At the DFT-PBEsol level, NaGdSe2 (R-3m, no. 166) shows an a-axis length of 4.133 angstrom, a lattice parameter c of 20.63 angstrom, a theoretical density of 5.521 g/cm^3 and an average nearest-neighbour interatomic distance of 2.906 angstrom. In experiments on NaGdSe2 (R-3m), a = 4.166, c = 20.82 Å (α-NaFeO2 type, hexagonal axes).
At the r²SCAN+rVV10 with HSE06 band edges level, orthorhombic ScSi(010) on a β-Zr2N2S(0001) substrate (remark: this method failed a lab check: a barrier's change between two metals on one substrate) shows an n-type barrier height of -0.141 eV and a p-type barrier height of 1.57 eV.
At the DFT-HSE06 level, Ag4SeS (P4mm) shows a calculated band gap Eg of 1.2 eV.
According to DFT-r2SCAN, Mg2Hg (P4/nmm, no. 129) has a ΔEf of -0.2 eV per atom. Experiment gives Mg2Hg (phase not stated) a formation enthalpy of -79.9 kJ/mol (298 K, Knudsen effusion mass spectrometry).
At the r²SCAN+rVV10 level, C16H18Cu4I4N6 (P-1, no. 2) shows a ΔE_hull of 229 meV/atom, an atomization energy per atom of 4.56 eV per atom, a theoretical density of 2.97 g/cm^3 and a formation enthalpy with spin-orbit coupling of -0.043 eV per atom.
According to r²SCAN+rVV10, BaAu2AsSe4 (I222, no. 23) has a N(EF) including spin-orbit coupling of 0.43 per eV per atom.
According to DFT-HSE06, WMn2InB4 (Pmmm) has a total magnetic moment per atom of 0.6 μ_B/atom.
At the r²SCAN+rVV10 level, uranium nitride bromide (P4/nmm, no. 129) shows a ΔE_hull of 0.0 meV/atom, an atomization energy per atom of 5.93 eV per atom, a theoretical density of 9.21 g/cm^3 and a formation enthalpy with spin-orbit coupling of -1.839 eV per atom.
At the DFT-HSE06 level, a substitutional ytterbium impurity at the scandium site in a-Sc2O3 (site average) (remark: this method failed its lab check; a learned potential made the glass) shows a (-/0) acceptor level above the valence band of 4.60 eV and a (-/0) acceptor level below the conduction band of 0.88 eV.
At the optB88-vdW level, CaAgCl4 (I4/mcm, no. 140) shows a cell volume per atom of 24 Å^3/atom.
According to DFT-r2SCAN, Mn2C (I4_1/amd, no. 141) has a theoretical density of 5.83 g/cm^3, an E_hull (compound itself excluded from the hull) of 74 meV/atom, an atomization energy per atom of 4.69 eV per atom and an electronic DOS g(EF) of 0.16 per eV per atom.
According to r²SCAN with HSE06 band edges, Pb on Bi's site in Bi2SiO5 (Cmc21) has a (-/0) acceptor level above the valence band of 1.10 eV and a (-/0) acceptor level below the conduction band of 2.92 eV.
According to r²SCAN+rVV10, C14H12CdO7 (Ima2, no. 46) has a ΔE_hull of 166 meV/atom, an atomization energy per atom of 5.10 eV per atom and a theoretical density of 2.01 g/cm^3.
At the DFT-r2SCAN level, bromapatite (Ca5(PO4)3Br) shows a Ca-projected mean phonon frequency of 205 cm^-1, a P-projected mean phonon frequency of 642 cm^-1, an O-projected mean phonon frequency of 491 cm^-1 and a Br-projected mean phonon frequency of 117 cm^-1.
According to DFT-r2SCAN, Mg3MoN4 (Pmn2_1, no. 31) has an rms displacement of N along one axis at 0 K of 5.3 pm, an rms displacement of N along one axis at 300 K of 7.3 pm, an rms displacement of Mg along one axis at 0 K of 5.1 pm, an rms displacement of Mg along one axis at 300 K of 7.6 pm, an rms displacement of Mo along one axis at 0 K of 3.0 pm and an rms displacement of Mo along one axis at 300 K of 5.5 pm.
At the DFT-PBEsol level, CoPt3 (I4/mmm) shows a total magnetic moment per atom of 0.7 μ_B/atom. In experiments on Co0.25Pt0.75 (Pm-3m), the saturation moment per atom is 0.7 μB.
At the r²SCAN+rVV10 shifted to the HSE06 gap level, NH4H2PO2 (Cmme, no. 67) shows a long-wavelength limit of the optical refractive index n∞ of 1.61, a high-frequency dielectric constant ε∞ of 2.60, a refractive index at a wavelength of 589 nm of 1.63, a long-wavelength Δn of 0.021, a birefringence Δn at 589 nm of 0.020 and an Abbe number Vd of 60.
According to MACE-MPA-0 (machine-learned potential), BaAg2SiS3Se (P21) has a ΔEf of -0.9 eV per atom.
At the r²SCAN with spin–orbit coupling level, NbV4Sn (F-43m, no. 216) shows an orbital moment per V atom (M ∥ a) of -0.004 μ_B.
According to DFT-r2SCAN, NaLi3Mg4F12 (Im-3) has an average partial charge on sodium by Bader partitioning of 0.92 e, an average partial charge on lithium by Bader partitioning of 0.92 e, an average partial charge on magnesium by Bader partitioning of 1.79 e and an average partial charge on fluorine by Bader partitioning of -0.90 e.
At the DFT-r2SCAN level, Ca2Pd5As2 (P4/mmm) shows a plasma frequency ωp of 3.73 eV, a root mean square (RMS) electron velocity on the Fermi surface of 5.27 ×10⁵ m/s, a resistivity–mean free path product (ρλ) of 20.1 ×10⁻¹⁶ Ω m², a minimum plasma energy ħω_p of 3.64 eV, a max. plasma freq. of 3.90 eV and a best-axis ρλ of 20.0 ×10⁻¹⁶ Ω m².
According to r²SCAN+rVV10 with HSE06 band edges, monolayer PtTe2 on Cr(100) (remark: the sheet didn't stay whole; this method failed a lab check: a barrier's change between two contacts, against spectra) has an n-type barrier height of 1.121 eV and a p-type barrier height of -0.47 eV.
According to DFT-HSE06, MgZnSSe (P6_3mc, no. 186) has a calculated band gap Eg of 3.1 eV.
At the r²SCAN shifted to the HSE06 gap level, barium orthogermanate (P2_1/c, no. 14) shows a long-wavelength limit of the optical refractive index n∞ of 1.73, a high-frequency dielectric constant ε∞ of 3.01, a refractive index at a wavelength of 589 nm of 1.76, a long-wavelength Δn of 0.024, a birefringence Δn at 589 nm of 0.026 and an Abbe number Vd of 45. In experiments on Ba2GeO4 (orthorhombic, Pnma), the refractive index is 1.87 (at 589 nm, greatest principal value).